DFT results

ReO2F [P4/mmm] by r²SCAN+rVV10 -> width of the clear window above the lowest plasmon 0.30 eV, width of the hyperbolic range of photon energy 2.37 eV, chroma C* 1, lightness L* 85, redness a* 0.00, yellowness b* 1
SrTiO3 [P4mm], on the lattice of BaTiO3 by RPBE+U -> static dielectric constant 138.1; vs measured: unstrained SrTiO3 (cubic perovskite, Pm-3m): static permittivity 340 (ceramic, THz time-domain spectroscopy)